TiMn$_{2}$ZnO$_{6}$ (R3, #146) | r²SCAN+rVV10 | largest spin moment on one atom 4.122 μB
Co$_{4}$SrBaO$_{8}$ (P$\bar{3}$, #147), +1.5% uniaxial strain along [0001] | r²SCAN | largest spin moment on one atom 2.549 μB
OsS$_{2}$Br$_{12}$ (C2/m, #12), at 1 GPa | HSE | largest spin moment on one atom 1.379 μB
O (P4$_{1}$2$_{1}$2, #92) | rVV10+SOC | largest spin moment on one atom 0.810 μB | largest orbital moment on one atom, in size 0.001 μB | energy relative to the C2/m structure 4.93 meV/atom
WTiSi$_{2}$O$_{8}$ (Imm2, #44) | r²SCAN+rVV10 | largest spin moment on one atom 0.590 μB
VTa$_{2}$O$_{6}$ (P$\bar{3}$1m, #162) | r²SCAN | largest spin moment on one atom 2.574 μB
BiRuPb$_{2}$O$_{6}$, thin (001)-oriented layer, about 8 Å thick (on the ordered crystal's own axes), with Ba for the outermost Pb | HSE | largest spin moment on one atom 1.666 μB
CuCrO2 (Cmcm), +3% uniaxial strain along [100] | B3PW91 | largest spin moment on one atom 2.835 μB; vs measured: unstrained CuCrO2 (R-3m): ordered moment = 2.8 μB (single crystal, for Cr, 5 K, neutron diffraction)
MoZrO$_{4}$ (I4$_{1}$/amd, #141) | PBEsol+SOC | largest spin moment on one atom 1.727 μB | largest orbital moment on one atom, in size 0.078 μB
RhMnCl$_{6}$ (C2, #5), spins up-up-down | LDA+U | largest spin moment on one atom 3.916 μB | energy relative to the parallel start 2.642 meV per Mn atom
MnAgO$_{2}$ (C2/m, #12) | mBEEF (remark: not the ground state) | largest spin moment on one atom 3.740 μB
baddeleyite (ZrO$_{2}$), vanadium replacing zirconium, 1 in 8 | r²SCAN (remark: doubtful: differences from other cells or methods may come from unequal k-meshes, smearings or other settings) | largest spin moment on one atom 0.816 μB
MoV$_{2}$TiO$_{6}$ (R3, #146), -1.2% biaxial strain in the (11-20) plane | MS-B86bl (remark: doubtful) | largest spin moment on one atom 2.047 μB
γ-Ni$_{2}$SiO$_{4}$, +1% biaxial strain in the (001) plane | HSE | largest spin moment on one atom 1.716 μB; vs measured: unstrained Ni2SiO4 (Pnma): ordered moment = 2.08 μB (for Ni, 2 K, neutron powder diffraction)
Fe$_{2}$Pb$_{2}$OS$_{2}$F$_{2}$ (I4/mmm, #139) | r²SCAN+rVV10 | largest spin moment on one atom 3.414 μB
Ni2GeO4 (Fd-3m), at 2.5 GPa | r²SCAN | largest spin moment on one atom 1.656 μB | median energy of the optical transitions 7.950 eV; vs measured: Ni2GeO4 (spinel, Fd-3m) at ambient pressure: ordered moment = 2.2 μB (for Ni, neutron diffraction)